Simulation summary

orthorhombic V2Sr2O5 in Ama2, no. 40 by r2SCAN+U → volume 13.7 Å³ per atom
monoclinic PdCdAg2F6 in C2/m, no. 12 by r2SCAN meta-GGA → volume 14.4 Å³ per atom
tetragonal Co5V4 in I4/mmm, no. 139 by r2SCAN meta-GGA → volume 11.6 Å³ per atom
tetragonal LiRbSe in P4/nmm, no. 129 by PET-OMat-S (machine-learned potential) → volume 27.2 Å³ per atom
orthorhombic InPt2Ba2 in Immm, no. 71 by r2SCAN meta-GGA → volume 27.8 Å³ per atom
tetragonal niobium arsenide in I4_1md, no. 109 by LAK → volume 18.3 Å³ per atom; vs lab value: volume = 17.39 Å³/atom (diffraction)
Sc7Ge2Te2 in Imm2, +0.75% uniaxial strain along [001] by PET-MAD-S 1.6 (machine-learned potential) → volume 22.4 Å³ per atom
monoclinic LaTlSiS4 in P2_1, no. 4 by r2SCAN+rVV10 → volume 25.4 Å³ per atom
rhombohedral In2ScKBr6 in R-3, no. 148 by r2SCAN+rVV10 → volume 34.1 Å³ per atom
orthorhombic Pb2Ge3 in Imma, no. 74 by PET-OMAD-S (machine-learned potential) → volume 29.8 Å³ per atom
trigonal Zr15Pb6N10 in P-3m1, no. 164 by r2SCAN meta-GGA → volume 16.6 Å³ per atom
Mn5Ni in Amm2, +3% uniaxial strain along [010] by MEAM (force field) → volume 12.3 Å³ per atom
monoclinic NbTiAgO5 in Cm, no. 8 by r2SCAN meta-GGA → volume 12.2 Å³ per atom
trigonal Ga2CdAu2La in P-3m1, no. 164, under uniaxial strain of +1.5% in the [0001] direction by GGA-PBEsol → volume 20.7 Å³ per atom
UOsB4 in Cmmm by r2SCAN meta-GGA → volume 10.3 Å³ per atom
monoclinic YAgC2O6 in C2/c, no. 15 by r2SCAN meta-GGA → volume 12.3 Å³ per atom